First-principles data

Crystal  Symmetry  Theory  Theoretical VBM–CBM gap [eV]  observed
eulytine (bismuth orthosilicate)  -  HSE06 hybrid DFT  5.35  optical gap = 4.35 eV (single crystal, transmission cut-off wavelength)
Ba5Zn3  P4/mmm  r2SCAN+rVV10  0.00  -
trigonal ScCo2La3O9  P-3m1, no. 164  HSE06 hybrid DFT  3.85  -
La2YRh9  R-3m  HSE06 hybrid DFT  0.00  -
rhombohedral HfYN2  R-3m, no. 166  optB88-vdW  0.00  -
MgZn4S5  R-3m  GW (G0W0 from r2SCAN)  1.27  -
trigonal RhCoKF6  P312, no. 149  HSE06 hybrid DFT  4.25  -
cubic ZrCa6Se8  Fm-3m, no. 225  GW (G0W0 from r2SCAN)  3.25  -